Calculated properties

compound, space group, system, method, result, experiment
SrCu3Ge2, C2/m, -, r2SCAN, ΔE_hull 56 meV per atom; E_coh 3.82 eV/atom; density of states at the Fermi level 0.41 per eV per atom; unrenormalised electronic heat capacity coefficient 5.76 mJ/(mol K²); crystal density 6.63 g/cm³, -
CrRu6Al5, Cmmm, -, r2SCAN, ΔE_hull 2 meV per atom; E_coh 5.54 eV/atom; density of states at the Fermi level 0.55 per eV per atom; unrenormalised electronic heat capacity coefficient 15.6 mJ/(mol K²); crystal density 8.35 g/cm³, -
RhCu6Zn, P-6m2, -, r2SCAN, ΔE_hull 87 meV per atom; E_coh 3.81 eV/atom; density of states at the Fermi level 0.42 per eV per atom; unrenormalised electronic heat capacity coefficient 7.92 mJ/(mol K²); crystal density 9.47 g/cm³, -
LaZn3Ga4, P4/mmm, -, r2SCAN, ΔE_hull 22 meV per atom; E_coh 2.82 eV/atom; density of states at the Fermi level 0.18 per eV per atom; unrenormalised electronic heat capacity coefficient 3.28 mJ/(mol K²); crystal density 6.80 g/cm³, -
Cr3Co, -, "(001)-oriented slab, film thickness ~8 Å, {110}-oriented with respect to the parent cubic axes", PBEsol+DMFT, Sommerfeld coefficient γ 39.188 mJ/(mol K²), -
Ca4GeS5, I4, -, r2SCAN, vibrational entropy S_vib at T = 50 K 27 J/(mol K); vibrational entropy S_vib at T = 100 K 94 J/(mol K); vibrational entropy S_vib at T = 200 K 219 J/(mol K); vibrational entropy S_vib at T = 298 K 308 J/(mol K); vibrational entropy S_vib at T = 600 K 475 J/(mol K); vibrational entropy S_vib at T = 1000 K 601 J/(mol K), -
HfZrZnN, Cmcm, -, r2SCAN, ΔE_hull 69 meV per atom; E_coh 5.68 eV/atom; density of states at the Fermi level 0.42 per eV per atom; unrenormalised electronic heat capacity coefficient 3.92 mJ/(mol K²); crystal density 9.47 g/cm³; formation energy with SOC -1.100 eV/atom, -
Pd2Pt3Al3, Immm, -, r2SCAN, ΔE_hull 80 meV per atom; E_coh 5.37 eV/atom; density of states at the Fermi level 0.33 per eV per atom; unrenormalised electronic heat capacity coefficient 6.16 mJ/(mol K²); crystal density 12.58 g/cm³; formation energy with SOC -0.846 eV/atom, -
BeO, P63/m, -, r2SCAN, heat capacity at constant volume (50 K) 0.6 J/(mol K); heat capacity at constant volume (100 K) 3.8 J/(mol K); heat capacity at constant volume (200 K) 15.6 J/(mol K); heat capacity at constant volume (298 K) 26.0 J/(mol K); heat capacity at constant volume (600 K) 41.0 J/(mol K); heat capacity at constant volume (1000 K) 46.4 J/(mol K), "BeO (P63mc): heat capacity = 25.6 J/(mol K) (298.15 K, evaluated compilation)"
ScZrRuCo, P4mm, "(110) surface, 4.5 Å film", PBEsol+DMFT, Sommerfeld coefficient γ 7.228 mJ/(mol K²), -
hcp Fe, -, applied [11-20]–[1-100] shear of +2.4%, PBEsol+DMFT, Sommerfeld coefficient γ 4.267 mJ/(mol K²), "unstrained Fe (α, Im-3m): Sommerfeld coefficient = 5.02 mJ/(mol K²) (low-temperature heat capacity)"
Sc3Ru2In, P4/mmm, -, r2SCAN, ΔE_hull 0.0 meV per atom; E_coh 5.16 eV/atom; density of states at the Fermi level 0.48 per eV per atom; unrenormalised electronic heat capacity coefficient 6.84 mJ/(mol K²); crystal density 6.84 g/cm³, -
Mg5Pt6Zn, Immm, -, r2SCAN, ΔE_hull 28 meV per atom; E_coh 4.52 eV/atom; density of states at the Fermi level 0.28 per eV per atom; unrenormalised electronic heat capacity coefficient 7.9 mJ/(mol K²); crystal density 12.35 g/cm³; formation energy with SOC -0.799 eV/atom, -
NaSr3SbO6, R-3c, -, r2SCAN, vibrational entropy S_vib at T = 50 K 15 J/(mol K); vibrational entropy S_vib at T = 100 K 65 J/(mol K); vibrational entropy S_vib at T = 200 K 168 J/(mol K); vibrational entropy S_vib at T = 298 K 252 J/(mol K); vibrational entropy S_vib at T = 600 K 425 J/(mol K); vibrational entropy S_vib at T = 1000 K 560 J/(mol K), -
Ca3Pd2Zn3, Cmcm, -, r2SCAN, ΔE_hull 21 meV per atom; E_coh 2.89 eV/atom; density of states at the Fermi level 0.47 per eV per atom; unrenormalised electronic heat capacity coefficient 8.88 mJ/(mol K²); crystal density 5.08 g/cm³, -
AuRhO2, R-3m, -, PET-OMAD-S (machine-learned potential), wavenumber of the lowest-lying optical phonon at the Brillouin zone centre (negative if imaginary) 107.8 cm-1; isotropically averaged linear thermal expansion coefficient (TEC) at 300 K 6.711 10⁻⁶/K; in-plane (⊥ c) coefficient of linear thermal expansion at 300 K 5.717 10⁻⁶/K; c-axis coefficient of thermal expansion (CTE) at 300 K 8.700 10⁻⁶/K; Grüneisen parameter at 300 K 1.399; constant-pressure heat capacity (Cp) at 300 K 77.04 J/(mol K), -
Mo, Pm-3n, -, r2SCAN, wavenumber of the lowest-lying optical phonon at the Brillouin zone centre (negative if imaginary) 121.5 cm-1; isotropically averaged linear thermal expansion coefficient (TEC) at 300 K 4.828 10⁻⁶/K; Grüneisen parameter at 300 K 1.571; constant-pressure heat capacity (Cp) at 300 K 23.87 J/(mol K); S at 298.15 K 30.00 J/(mol K), "Mo (Im-3m): linear thermal expansion coefficient = 5.1 10⁻⁶/K (298 to 373 K), standard entropy = 6.83 cal/(mol K) (298 K, low-temperature calorimetry); Mo (bcc, Im-3m): Grüneisen parameter = 1.57, heat capacity = 24.1 J/(mol K) (293 K)"
VMoSi, P-62m, -, r2SCAN, ΔE_hull 97 meV per atom; E_coh 5.42 eV/atom; density of states at the Fermi level 0.31 per eV per atom; unrenormalised electronic heat capacity coefficient 2.16 mJ/(mol K²); crystal density 7.08 g/cm³, -
SrAgSn3, I4mm, -, r2SCAN, ΔE_hull 42 meV per atom; E_coh 3.22 eV/atom; density of states at the Fermi level 0.26 per eV per atom; unrenormalised electronic heat capacity coefficient 3.10 mJ/(mol K²); crystal density 6.51 g/cm³; formation energy with SOC -0.329 eV/atom, -
Th(NO3)2(OH)2·2H2O, C2/c, -, r2SCAN+rVV10, vibrational entropy S_vib at T = 50 K 27 J/(mol K); vibrational entropy S_vib at T = 100 K 87 J/(mol K); vibrational entropy S_vib at T = 200 K 201 J/(mol K); vibrational entropy S_vib at T = 298 K 296 J/(mol K); vibrational entropy S_vib at T = 600 K 513 J/(mol K); vibrational entropy S_vib at T = 1000 K 707 J/(mol K), -
TiMoRu6, P4/mmm, -, PET-OMAD-S (machine-learned potential), wavenumber of the lowest-lying optical phonon at the Brillouin zone centre (negative if imaginary) 127.5 cm-1; isotropically averaged linear thermal expansion coefficient (TEC) at 300 K 8.630 10⁻⁶/K; Grüneisen parameter at 300 K 2.479; constant-pressure heat capacity (Cp) at 300 K 192.40 J/(mol K); S at 298.15 K 258.40 J/(mol K), -
Ba2HoRuO6, Fm-3m, -, r2SCAN, heat capacity at constant volume (50 K) 49 J/(mol K); heat capacity at constant volume (100 K) 108 J/(mol K); heat capacity at constant volume (200 K) 174 J/(mol K); heat capacity at constant volume (298 K) 206 J/(mol K); heat capacity at constant volume (600 K) 236 J/(mol K); heat capacity at constant volume (1000 K) 244 J/(mol K), -
Tm(SO4)(OH), P21/c, -, r2SCAN, vibrational entropy S_vib at T = 50 K 9.6 J/(mol K); vibrational entropy S_vib at T = 100 K 34.4 J/(mol K); vibrational entropy S_vib at T = 200 K 84.8 J/(mol K); vibrational entropy S_vib at T = 298 K 128.8 J/(mol K); vibrational entropy S_vib at T = 600 K 230.4 J/(mol K); vibrational entropy S_vib at T = 1000 K 319.2 J/(mol K), -
Co2NiCu2, R-3m, -, PBEsol+DMFT, Sommerfeld coefficient γ 74.45 mJ/(mol K²), -